Calculated properties

Q: What does r²SCAN give for La2GaP (Cmcm)?
A: The plasma energy ħω_p is 2.3 eV, the ⟨v_F²⟩^(1/2) is 0.34 ×10⁶ m/s, the ω_log is 12 meV, the λ-weighted rms phonon frequency √⟨ω²⟩ is 15 meV, the λ⟨ω²⟩ is 79 meV² and the phonon energy at which the cumulative electron-phonon coupling λ(ω) reaches half its total is 11 meV.

Q: What does HSE give for a film with its surfaces parallel to the (110) planes of PdPtSc₂ (about 9 Å thick)?
A: The electron work function is 3.6 eV.

Q: What does r²SCAN give for AgScC (I4mm)?
A: The density ρ is 6.21 g/cm^3, the energy relative to the most stable decomposition products is 95 meV/atom, the E_coh per atom is 5.14 eV per atom and the DOS at the Fermi level is 0.30 per eV per atom.

Q: What does r²SCAN give for SrTcO3 (Imma)?
A: The formation energy is -2.4 eV per atom.

Task: estimate the r²SCAN+rVV10 result for ZnNiBa₂ (R3m).
Answer: formation energy relative to the convex hull 43 meV/atom, E_coh per atom 2.85 eV per atom and density ρ 4.78 g/cm^3

Q: What does GGA-PBEsol give for NbZr₂Sb (Ama2)?
A: The θD from elastic constants is 219.5 K.

Q: What does r²SCAN give for Ba₃SrS₄ (P4/mmm)?
A: The minimum optical phonon frequency ω_min at the Γ point (imaginary modes negative) is 48.51 1/cm, the average κL at 300 K is 4.676 W/mK, the κL (⊥ c, 300 K) is 4.994 W/mK, the κL along the c axis at 300 K is 4.041 W/mK and the mean κ_lat of the monoisotopic crystal at T = 300 K is 4.694 W/mK.

Task: estimate the HSE result for MnBrCl (C2/m).
Answer: largest absolute integrated magnetization in any Mn atomic sphere 4.50 μB

Task: estimate the r²SCAN+U result for IrFeKO₆ (C2).
Answer: average K Bader charge 0.90 e, average Fe Bader charge 1.95 e, average Ir Bader charge 2.42 e and average O Bader charge -0.88 e

Q: What does r²SCAN give for the (100) surface plane of SnAlCuSe₄ (I-4)?
A: The surface ionization potential is 5.7 eV.

Task: estimate the GGA-PBEsol result for BeLi₂S₂ (Ibam).
Answer: average high-frequency dielectric constant 4.824 and mean long-wavelength refractive index 2.196

Task: estimate the r²SCAN result for interstitial H next to interstitial O in hexagonal La2O3 (P-3m1).
Answer: binding energy of the complex (energy released on pairing) for Hᵢ[+] + Oᵢ[0] -> (Hᵢ–Oᵢ)[+] 0.01 eV and binding energy of the complex (energy released on pairing) for Hᵢ[+] + Oᵢ[2-] -> (Hᵢ–Oᵢ)[-] 0.92 eV

Q: What does r²SCAN+SOC give for mobile holes (h⁺) in Cd₂GeSiP₄ (I-4)?
A: The maximum power factor divided by relaxation time at 300 K with a Seebeck coefficient magnitude of at least 100 μV/K is 15 ×10¹⁰ W/(m K² s).

Task: estimate the r²SCAN+U result for AlMnCoO₄ (P4₁22).
Answer: highest spin moment in any atom-centred sphere 3.36 μB and energy change from the most favourable altermagnetic order to the most favourable competing order -1.5 meV per magnetic atom

Q: What does r²SCAN give for Au₅Ti₃ (P4/mmm)?
A: The total spin moment (SOC included) is 1.14 μB per formula unit.

Q: What does r²SCAN+rVV10 give for CsTmSiS4 (P212121)?
A: The rms vibrational amplitude of cesium along a single axis at T = 0 K is 0.051 Å, the rms vibrational amplitude of thulium along a single axis at T = 0 K is 0.036 Å, the rms vibrational amplitude of silicon along a single axis at T = 0 K is 0.048 Å and the rms vibrational amplitude of sulfur along a single axis at T = 0 K is 0.054 Å.

Q: What does GGA-PBEsol give for PdFe₃O (Pm-3m) (on the lattice of Fe3PdN)?
A: The minimum optical phonon frequency ω_min at the Γ point (imaginary modes negative) is 127.8 1/cm.

Q: What does r²SCAN give for Al₂TaZr (Pnma)?
A: The bulk modulus K is 129 GPa.

Task: estimate the r²SCAN result for cesium sulfate (Pnma) (remark: the highest polar mode's).
Answer: Γ-point TO mode frequency 1118 1/cm

Q: What does r²SCAN+SOC give for a neutral hafnium-on-zirconium antisite defect in RhRuZrHf (F-43m) (32-atom cell, from the pure elements) (remark: doubtful: it includes the strain energy of another functional's geometry)?
A: The defect formation enthalpy ΔHf is -0.2 eV.

Q: What does r²SCAN+rVV10 give for C₁₀H₁₅ClN₄OSZn (P-1)?
A: The conduction-band effective mass is 30.00 m_e.

Q: What does r²SCAN give for MgV2O6 (C2/m) (at 300 K)?
A: The third- to second-order force ratio F3/F2 in percent at classical thermal displacements is 14, the percentage of the inverse lifetime of heat-carrying phonons due to four-phonon collisions is 18 and the off-diagonal contribution to lattice thermal conductivity in percent is 14.

Q: What does r²SCAN+SOC give for CrMnSr₂N₄ (Pmmn)?
A: The magnetocrystalline anisotropy energy per unit volume is 0.13 MJ/m³ and the magnetocrystalline anisotropy (MCA) is 0.099 meV per magnetic atom.

Q: What does r²SCAN give for Cu₄NaS₄ (P-3m1)?
A: The average volume per atom is 17 A^3/atom.

Q: What does DFT-LDA give for B1 magnesium sulfide?
A: The computed min. direct gap is 3.811 eV.

Q: What does r²SCAN+rVV10 give for NiEr₆I₁₀ (P-1)?
A: The shear modulus is 16.4 GPa, the E is 40.0 GPa, the transverse contraction ratio is 0.22, the density ρ is 6.48 g/cm^3, the bulk modulus B is 23.1 GPa and the universal anisotropic index is 0.31.

Q: What does HSE give for NbTaO₄ (C2/m)?
A: The computed band-gap energy is 0.8 eV.

Task: estimate the r²SCAN+rVV10 result for Nb2NiSe4S2 (C2/m).
Answer: ratio of absorption cross-section to particle volume for a small sphere suspended in water at wavelengths of 400 to 700 nm 9.9 μm²/μm³ and ratio of absorption cross-section to particle volume for a small sphere suspended in water at wavelengths of 700 to 1350 nm 3.7 μm²/μm³

Task: estimate the HSE result for a substitutional nitrogen impurity at the oxygen site in delafossite silver indium oxide (R-3m) (remark: further charges may be stable).
Answer: (0/-) CTL above the VBM 0.84 eV and (0/-) CTL below the CBM 0.78 eV

In experiments on LiTaO3 (R3c), the volume is 10.56 Å³/atom (diffraction).
Q: What does r²SCAN+D3(BJ) give for LiTaO3 (Pm-3m)?
A: The average volume per atom is 12 A^3/atom.

Q: What does r²SCAN give for TaV2Pt8 (C2/m)?
A: The magnetic moment per atom is 0.0 μB/atom.

Task: estimate the r²SCAN result for LaCa₁₄Ba (P4/mmm).
Answer: density ρ 1.96 g/cm^3